DFT results

Task: estimate the r2SCAN-L result for the (100) surface of TiMoSi4 (C2/m) (13.5 Å film).
Answer: density of states within about 0.2 eV of the Fermi energy 0.529 states/eV per atom

Q: What does r²SCAN give for Mg5BaSi2 (Immm)?
A: The formation energy is -0.2 eV/atom.

Q: What does PBEsol give for potassium ytterbium diselenide (KYbSe2) (P63/mmc) (remark: 4f levels left out)?
A: The reciprocal of the direction-averaged inverse hole effective mass is 0.456 m_0, the Hill-averaged shear modulus GH is 25.93 GPa, the Young's modulus (Voigt–Reuss–Hill average) is 64.32 GPa, the C11 is 80.13 GPa and the C12 is 25.77 GPa.

Experimentally, HgBaSe2 (Pmc21) has a band gap of 1.56 eV (optical diffuse reflectance spectroscopy).
Q: What does evGW0 give for HgBaSe2 (Pmc21) (r2SCAN+rVV10 optimized structure)?
A: The calculated band gap Eg is 2.0 eV.

Q: What does r²SCAN give for Ga2Pt2Ca (P4/nmm)?
A: The N(EF) is 0.43 per eV per atom.

Q: What does r2SCAN+rVV10 give for PuAgRbCl5 (C2/c)?
A: The distance to the convex hull is 76 meV/atom, the cohesive energy of the solid is 3.74 eV/atom, the density is 4.14 g/cm3 and the ΔEf with SOC is -1.940 eV/atom.

Q: What does r2SCAN+D3(BJ) give for W2TaS5Se (Cm)?
A: The unit cell dimension a is 5.621 Å, the unit cell dimension b is 9.757 Å, the unit-cell edge length c is 6.414 Å and the interaxial angle β in the conventional cell is 106.8 °.

Task: estimate the r²SCAN result for tetragonal molybdenum monoboride (temp. 300 K) (remark: metallic, and in good metals electrons carry most of the heat; the lattice part leaves out scattering by electrons, so may be too high).
Answer: electronic contribution to the thermal conductivity at 300 K (Wiedemann–Franz law) 55 W/mK, phonon thermal conductivity along the a axis 47 W/mK, lattice thermal conductivity along the b axis 47 W/mK and c-axis phonon thermal conductivity kph 33 W/mK

Q: What does HSE06 give for an arsenic-for-silicon substitution (As_Si) in glassy HfSiO4 (remark: this method missed its lab check; a learned potential made the glass)?
A: The σ[ε_vert(0→+1) − E_VBM] over sites is 0.68 eV, the σ[ε_vert(0→-1) − E_VBM] over sites is 0.83 eV and the σ[ε_vert(-1→0) − E_VBM] over sites is 0.32 eV.

As measured, PbO2 (plattnerite (rutile type), P42/mnm) has a density of 9.42 g/cm³.
Q: What does r²SCAN give for lead(IV) oxide (PbO2) (C2/m)?
A: The unit cell dimension a is 15.60 Å, the unit cell dimension b is 3.406 Å, the unit-cell edge length c is 5.006 Å, the density is 9.005 g/cm3, the mean NN distance is 2.167 Å and the interaxial angle β in the conventional cell is 95.72 °.

Q: What does r2SCAN+U give for NpNaFr2Cl6 (Fm-3m)?
A: The distance to the convex hull is 0.0 meV/atom and the density is 4.59 g/cm3.

Q: What does r²SCAN give for AuCrSc2C (P4/mmm)?
A: The magnetization M is 0.5 μB per atom.

Task: estimate the r²SCAN result for PdCo5Fe (R3m) (under uniaxial strain of -2.4% in the [11-20] direction, other dimensions fixed).
Answer: magnetization M 1.7 μB per atom

Task: estimate the HSE06 result for CrAg2Te4 (Imma).
Answer: calculated band gap Eg 0.0 eV

Task: estimate the r2SCAN + SOC result for RbAcTiO4 (P21/m).
Answer: r2SCAN-calculated gap including spin-orbit effects 4.24 eV

Task: estimate the r²SCAN result for CuNiY (P-6m2).
Answer: B0 99 GPa

Task: estimate the HSE06 result for the germanium-phosphorus pair (Ge_Si–P_Si) in β-silicon nitride (remark: Ge_Si–P_Si(-5) has rearranged away from the named sites; some electrons of Ge_Si–P_Si(-5) may be the host's own; Ge_Si–P_Si(-5) may not be converged).
Answer: metastable trap level Et − Ev (5−/4−) 5.17 eV and metastable trap depth Ec − Et (5−/4−) 0.61 eV

Q: What does SevenNet-0 (machine-learned potential) give for TaTi3N (Pm-3m)?
A: The Hill-averaged shear modulus GH is 43.37 GPa, the Young's modulus (Voigt–Reuss–Hill average) is 116.9 GPa, the C11 is 172.8 GPa, the C12 is 105.7 GPa, the C44 is 51.53 GPa and the Poisson's ratio (Voigt–Reuss–Hill average) is 0.348.

Task: estimate the r²SCAN result for Ru2AsP3 (Pm).
Answer: NLO coefficient d_powder 39.4 pm/V, largest nonlinear optical coefficient d with fundamental and second harmonic polarised in the same direction 72.6 pm/V and Miller's delta 0.008 pm/V

Task: estimate the PBEsol result for Ni4Ca2PAs3 (P-4m2).
Answer: density of states within about 0.4 eV of the Fermi energy 0.580 states/eV per atom

Q: What does HSE06+D3 give for a sheet of Mo2SSeTe2 (C2/m) (1 layer)?
A: The calculated band gap Eg is 1.8 eV.

Task: estimate the r2SCAN+rVV10 result for tungsten telluride (WTe2) (P-6m2).
Answer: electron effective mass m* 0.54 m_0

Q: What does r2SCAN+rVV10 give for glassy La25.3Ba18.3O56.3 (remark: a learned potential made the glass)?
A: The average Born effective charge of Ba is 2.64 e, the average Born effective charge of La is 3.89 e and the average Born effective charge of O is -2.61 e.

Task: estimate the r²SCAN result for PtZnMgO4 (Imma).
Answer: hole effective mass along the c axis 1.5 m_0, hole effective mass along a 1.6 m_0 and b-axis hole effective mass 2.5 m_0

Task: estimate the r²SCAN result for Cu5Pd6W (Cmmm).
Answer: ωp 3.59 eV, Fermi velocity vF (rms) 3.80 ×10⁵ m/s, ρλ 16.8 ×10⁻¹⁶ Ω m², lowest plasma frequency ωp 2.61 eV, maximum plasma energy ħω_p 4.00 eV and resistivity × MFP along the best axis 12.6 ×10⁻¹⁶ Ω m²

Task: estimate the r2SCAN+rVV10 with HSE06 band edges result for SrF2(111) with a RbYS2(0001) overlayer.
Answer: valence band lineup (RbYS2 measured from SrF2) 6.71 eV and conduction band lineup (RbYS2 measured from SrF2) 0.865 eV

Q: What does r2SCAN+rVV10 give for CdIrBr6 (C2/m)?
A: The volume is 32 Å^3/atom.

Task: estimate the PBEsol result for WC-type ruthenium monoboride.
Answer: softest optical mode frequency at q = 0 (negative if unstable) 554.6 cm^-1

Q: What does r²SCAN give for FeIrPd2 (P4/mmm)?
A: The density is 13.55 g/cm3, the cohesive energy of the solid is 5.01 eV/atom and the density of states at the Fermi level is 0.901 per eV per atom.

Q: What does r2SCAN with HSE06 band edges give for a missing aluminum atom (V_Al) in AlInAg2O4 (P-3m1) (remark: further charges may be stable)?
A: The trap level Et − Ev (−/+) is 0.40 eV, the trap depth Ec − Et (−/+) is 1.64 eV, the trap level Et − Ev (3−/2−) is 1.40 eV and the trap depth Ec − Et (3−/2−) is 0.65 eV.

Task: estimate the r2SCAN+rVV10 with HSE06 band edges result for a missing selenium atom (V_Se) in SbAsTeSe2 (R3m) (Wyckoff site 3a, (x, y, z) = (0, 0, 0.39), atomic chemical potentials minimizing the defect formation energy) (remark: further charges may be stable).
Answer: formation energy (EF = Eg/2) 0.95 eV

Q: What does PBEsol give for Mo2Zr2CN3 (Imm2) (uniaxial strain ε = +0.5% along [010])?
A: The density of states within about 0.2 eV of the Fermi energy is 0.428 states/eV per atom, the E(ε) − E(0) is 0.483 meV/atom and the axial stress under uniaxial loading (tensile positive) is 2.895 GPa.